Computed values

Task: estimate the r2SCAN meta-GGA result for HfCuSi2 (P4/nmm).
Answer: DOS near EF (about ±0.2 eV) 0.363 states/eV per atom, G_VRH 96.88 GPa, Hill Young's modulus EH 237.0 GPa, stiffness matrix element C11 254.9 GPa, stiffness matrix element C12 98.52 GPa and stiffness matrix element C13 95.85 GPa

Q: What does r2SCAN meta-GGA give for Y2Pt3PdAl2 (P3m1, #156) (-1% uniaxial strain along [0001])?
A: The DOS near EF (about ±0.2 eV) is 0.512 states/eV per atom, the strain energy per atom is 0.752 meV/atom and the uniaxial stress σ (positive in tension) is -1.236 GPa.

Q: What does MVS give for Sc4NiZnAlGa (R3m)?
A: The DOS near EF (about ±0.2 eV) is 0.498 states/eV per atom.

Q: What does r2SCAN+rVV10 give for Mn2Co3Al (Cmmm) (+1.5% biaxial strain in the (100) plane)?
A: The DOS near EF (about ±0.2 eV) is 0.451 states/eV per atom, the spin polarization near the Fermi level is 51.03 %, the maximum spin magnetic moment on a single atom is 3.030 μB, the strain energy per atom is 6.903 meV/atom and the mean in-plane normal stress in the tension-positive convention is 6.172 GPa.

Q: What does HSE06 hybrid DFT give for MoAlO2 (R-3m, #166) (at 4 GPa)?
A: The DOS near EF (about ±0.2 eV) is 0.179 states/eV per atom and the mean carrier speed at the Fermi energy is 8.861 10⁵ m/s.

Q: What does vdW-DF-cx give for Ni2Mo2Si3Ge (P4mm, #99)?
A: The DOS near EF (about ±0.2 eV) is 0.736 states/eV per atom.

Q: What does r2SCAN meta-GGA give for NaCuGa2O4 (P-6m2, #187)?
A: The DOS near EF (about ±0.2 eV) is 0.161 states/eV per atom.

Q: What does DFT-LDA give for a sheet of CoSe (two layers, turned 180°, Se over Co)?
A: The DOS near EF (about ±0.2 eV) is 0.909 states/eV per atom and the interlayer binding energy Eb of the two sheets is 0.228 J m-2.

Q: What does DFT-LDA give for PdAg (Fd-3m, #227) (remark: doubtful)?
A: The DOS near EF (about ±0.2 eV) is 0.485 states/eV per atom.

Q: What does DFT (PBEsol) give for a (100)-oriented surface of dimolybdenum nitride (Mo2N) (Pmmn, #59) (7.2 Å film)?
A: The DOS near EF (about ±0.2 eV) is 0.659 states/eV per atom.

Q: What does BEEF-vdW give for Mg2LiAg (Fm-3m, #225) (on the lattice of Mg2PtAg)?
A: The DOS near EF (about ±0.2 eV) is 0.332 states/eV per atom and the mean carrier speed at the Fermi energy is 10.38 10⁵ m/s.

Q: What does HSEsol give for beta-cobalt aluminide?
A: The DOS near EF (about ±0.2 eV) is 0.194 states/eV per atom and the mean carrier speed at the Fermi energy is 3.732 10⁵ m/s.

Task: estimate the HSE06 hybrid DFT result for neptunium nitride (NpN) (Fm-3m, #225).
Answer: DOS near EF (about ±0.2 eV) 0.468 states/eV per atom, spin polarization near the Fermi level 47.28 % and maximum spin magnetic moment on a single atom 3.000 μB
Experimentally, NpN (Fm-3m) has an ordered moment of 1.4 μB (polycrystal, for Np).

Q: What does AM05 give for Ca4Cu3Zn (Pmm2, #25)?
A: The DOS near EF (about ±0.2 eV) is 0.591 states/eV per atom.

Task: estimate the HISS+SOC result for PdNi2InSb (P3m1, #156) (+3% biaxial strain in the (0001) plane, other dimensions held).
Answer: DOS near EF (about ±0.2 eV) 0.377 states/eV per atom, strain energy per atom 29.84 meV/atom and mean in-plane normal stress in the tension-positive convention 9.084 GPa

Task: estimate the DFT (PBEsol) result for a (110) film of WMoGe4 (about 9 Å thick, with Ta for the outermost Mo).
Answer: DOS near EF (about ±0.2 eV) 0.680 states/eV per atom

Task: estimate the BEEF-vdW result for the (110) surface of ScPtSn (F-43m) (9.0 Å film).
Answer: DOS near EF (about ±0.2 eV) 0.873 states/eV per atom

Task: estimate the MS1 result for MnCo (Pm-3m, #221) (+4.5% uniaxial strain along [001], other dimensions held).
Answer: DOS near EF (about ±0.2 eV) 0.749 states/eV per atom, mean carrier speed at the Fermi energy 3.686 10⁵ m/s, spin polarization near the Fermi level 75.82 %, maximum spin magnetic moment on a single atom 3.102 μB, strain energy per atom 18.00 meV/atom and uniaxial stress σ (positive in tension) 11.33 GPa

Q: What does HSE06 hybrid DFT give for platinum monogermanide (PtGe) (P63/mmc, #194)?
A: The DOS near EF (about ±0.2 eV) is 0.309 states/eV per atom and the mean carrier speed at the Fermi energy is 10.99 10⁵ m/s.

Task: estimate the DFT (PBEsol) result for InBi (P4/nmm) (+4.5% biaxial strain in the (100) plane, other dimensions held).
Answer: DOS near EF (about ±0.2 eV) 0.309 states/eV per atom, strain energy per atom 29.46 meV/atom and mean in-plane normal stress in the tension-positive convention 3.122 GPa

Q: What does BEEF-vdW give for Y2CoPdC (P4/mmm, #123) (+2% biaxial strain in the (001) plane, other dimensions held)?
A: The DOS near EF (about ±0.2 eV) is 0.508 states/eV per atom, the strain energy per atom is 11.01 meV/atom and the mean in-plane normal stress in the tension-positive convention is 4.740 GPa.

Q: What does MS-B86bl give for Zr3BC3 (P4/mmm, #123)?
A: The DOS near EF (about ±0.2 eV) is 0.208 states/eV per atom.

Q: What does HSEsol+SOC give for TiW2C2 (Immm, #71)?
A: The DOS near EF (about ±0.2 eV) is 0.325 states/eV per atom.

Q: What does DFT (PBEsol) give for In5AsSb4 (R3m, #160)?
A: The DOS near EF (about ±0.2 eV) is 0.047 states/eV per atom.